First-principles data

Calculations on Cu1 Te2 Y1 (Pnma) with r²SCAN+rVV10 shifted to the HSE06 gap yield a real part of the refractive index for E ∥ a at 589 nm of 4.07, a refractive index along the b axis at 589 nm of 4.44 and a n (E ∥ c, λ = 589 nm) of 4.64.
With HSE06 with spin–orbit coupling, we obtain for mobile holes (h⁺) in O1 S1 Zr1 (P2_13) a highest power factor normalised by the relaxation time at 300 K with a Seebeck coefficient of magnitude no less than 100 microvolts per K of 7.7 ×10¹⁰ W/(m K² s).
With r²SCAN with HSE06's shift, we obtain for amorphous Zr–La–Ta–O (20.1 at.% Zr, 7 at.% La, 6.4 at.% Ta and 66.6 at.% O) (remark: a learned potential made the glass) a calculated Tauc gap of 5.065 eV and a RI at 633 nm of 2.135.
With r2SCAN, we obtain for Bi1 Na1 O8 Te1 W1 (I-4) a V/N of 13.4 Å3/atom.
Calculations on Bi1 La4 Sb2 (I-42d) with r²SCAN+rVV10 yield a nearest-neighbour bond length d(La–Sb) of 3.21 angstrom and a nearest-neighbour bond length d(La–Bi) of 3.28 angstrom.
Calculations on C3 Cu3 Mn4 Y2 (C2/c) with r2SCAN yield a density of states at the Fermi level of 0.52 per eV per atom.
Calculations on the (110) surface of zircon-type LuVO4 (I41/amd) (ending in 2 O over LuV) with r2SCAN yield a shift of the outer O atoms toward the vacuum, relative to the slab midplane of 0.04 angstrom.
With HSEsol, we obtain for La2 Li1 Nb1 O6 (P2_1/c) a formation energy per atom of -3.24 eV per atom.
With r²SCAN+U, we obtain for Mg1 Ni1 O3 (R-3) a Fröhlich coupling constant α for electrons of 1.80, a binding energy of the electron polaron of 127 meV, a Fröhlich polaron coupling constant for holes of 1.68, a binding energy E_pol of a hole polaron of 118 meV and an average ħω_LO of 69 meV.
Calculations on Sn1 Ti1 Zr1 (P4/nmm) with r2SCAN yield a Zr-site Vzz of -4.55 ×10²¹ V/m², a Zr quadrupolar asymmetry parameter ηQ of 0.00, a Zr quadrupolar coupling constant CQ (absolute value) of 19.4 MHz, a highest NQR transition frequency for Zr of 5.81 MHz, a Ti-site Vzz of -0.33 ×10²¹ V/m² and a Ti quadrupolar asymmetry parameter ηQ of 0.00.
Calculations on Hf1 Li2 N2 O2 Zr1 (P4/mmm) with r2SCAN yield a cohesive energy per atom with spin-orbit coupling (SOC) of 6.07 eV per atom.
With r2SCAN, we obtain for B3 Na2 O8 Sb1 (P2_1/c) a Sb-site Vzz of -10.4 ×10²¹ V/m², a Sb quadrupolar asymmetry parameter ηQ of 0.31, a Sb quadrupolar coupling constant CQ (absolute value) of 136 MHz and a highest NQR transition frequency for Sb of 40.1 MHz.
Calculations on F12 Fr2 K1 V3 (R-3) with r²SCAN+U yield a Fr-site Vzz of -8.86 ×10²¹ V/m², a Fr quadrupolar asymmetry parameter ηQ of 0.00, a K-site Vzz of 1.88 ×10²¹ V/m², a K quadrupolar asymmetry parameter ηQ of 0.00, a K quadrupolar coupling constant CQ (absolute value) of 2.74 MHz and a highest NQR transition frequency for K of 1.37 MHz.
Calculations on 1T-TiS2 (P-3m1) (+1% uniaxial strain parallel to [11-20]) with AM05 yield a density of states within about 0.2 eV of the Fermi energy of 0.158 states/eV per atom and a mean carrier speed at the Fermi energy of 2.633 10⁵ m/s.
Calculations on Ba2 Ge5 Zn3 (Ibam) with r2SCAN yield a nearest-neighbour bond length d(Zn–Ge) of 2.60 angstrom and a nearest-neighbour bond length d(Ba–Ge) of 3.43 angstrom.
With r2SCAN, we obtain for Mo1 Pd4 Ta1 (Pmmm) a stiffness matrix element C11 of 360 GPa, a stiffness matrix element C12 of 206 GPa, a stiffness matrix element C13 of 115 GPa, a stiffness matrix element C22 of 322 GPa, a stiffness matrix element C23 of 191 GPa and a stiffness matrix element C33 of 393 GPa.
With PET-MAD-S 1.6 (machine-learned potential), we obtain for Ag3 Au1 Zn1 (Cm) (Cm configuration, 56% heteroatomic pairs) a V/N of 16.8 Å3/atom.
As measured, PbI2 (P-3m1) has a formation enthalpy of -0.6063 eV/atom (standard enthalpy quoted from a thermochemical table). Calculations on 4H-PbI2 with r²SCAN+rVV10 yield a formation energy per atom of -0.73 eV per atom.
Calculations on Pt1 W1 (Pmma) with r2SCAN yield a shear modulus G of 159 GPa, a Young's modulus of 410 GPa, a Poisson's ratio (μ) of 0.29, a mass per unit volume of 20.6 g cm⁻³, a modulus of hydrostatic compression of 321 GPa and a universal anisotropy index (5G_V/GR + KV/KR − 6) of 0.23.
With PBEsol, we obtain for Mg3 Se1 Te3 Zn1 (Pm) a formation energy per atom of -0.78 eV per atom.
With r²SCAN+D4, we obtain for a sheet of AsSeCl (P63mc) (3 layers) a cleaving energy of 0.39 J m⁻².
Calculations on Be1 Br1 Cl3 Cu2 (Cm) with r2SCAN yield a frequency of the lowest Γ-point optical mode (negative values denote imaginary frequencies) of 51.89 cm-1.
With r2SCAN, we obtain for MnCo3Zn2 (Cmmm) a ρλ figure of merit along the worst transport axis of 14.1 ×10⁻¹⁶ Ω m² and a charge-current spin polarization Pj of 74 %.
Calculations on mobile holes (h⁺) in As2 Cu1 Sb1 (I-42d) with r²SCAN with spin–orbit coupling (remark: The undoped crystal's own electrons and holes change the coefficient by 10 μV/K or more up to 10²⁰ per cm³ at 300 K, up to 10²⁰ at 600 K and up to 10²¹ at 900 K, and the second set's often at heavier doping and lower temperature too. Those values hang on the overlap, and on giving electrons and holes the same relaxation time. r2SCAN can close a real gap. HSE06 gives these bands no gap) yield a maximum PF/τ at 300 K of 7.4 ×10¹⁰ W/(m K² s), a maximum PF/τ at 600 K of 25 ×10¹⁰ W/(m K² s) and a maximum PF/τ at 900 K of 43 ×10¹⁰ W/(m K² s).
With r2SCAN, we obtain for Cr1 La1 Si2 (Cmcm) a Si 3p orbital occupancy per atom of 2.9 and a Si 3p-band center vs. EF (occupied states) of -3.31 eV.
With r2SCAN, we obtain for Al1 Nb4 Ti4 (Fmmm) an avg. Bader charge (Ti) of 0.71 e, an avg. Bader charge (Nb) of -0.47 e and an avg. Bader charge (Al) of -0.96 e.
With r²SCAN+rVV10, we obtain for Gd1 S4 Si1 Tl1 (P2_1) an effective hole mass along a direction tilted 11° from the c axis of 0.57 m_e, a hole effective mass at 11 degrees from the direction perpendicular to the bc plane of 2.5 m_e and a hole effective mass along b of 4.6 m_e.
Calculations on Ca6S5Se (C2/m) with r2SCAN yield a frequency of the lowest Γ-point optical mode (negative values denote imaginary frequencies) of 129.4 cm-1, an average electronic part of the relative permittivity of 4.673 and an isotropically averaged refractive index n(λ → ∞) of 2.162.
Calculations on Hf2VS4Se2 (P3m1) with PBEsol+DMFT yield a maximum long-time d-shell magnetic moment in the paramagnetic phase of 0.685 μB, a maximum short-time (τ = 0) d-shell moment of 1.895 μB and a ratio of the quasiparticle effective mass to the band mass of 1.731.
Calculations on La1 Pd1 Pt1 Si1 (P4/nmm) with r2SCAN yield a V/N of 20.5 Å3/atom.
With r2SCAN, we obtain for V2Ru (C2/m) a real part of the relative permittivity at 633 nm of 3.6 and an imaginary permittivity ε″ at 633 nm of 32.
With r²SCAN with HSE06 band edges, we obtain for a H interstitial in RTP (RbTiO(PO4)) a (0/+) defect level above the top of the valence band of 3.99 eV and a (0/+) defect level below the bottom of the conduction band of 0.80 eV.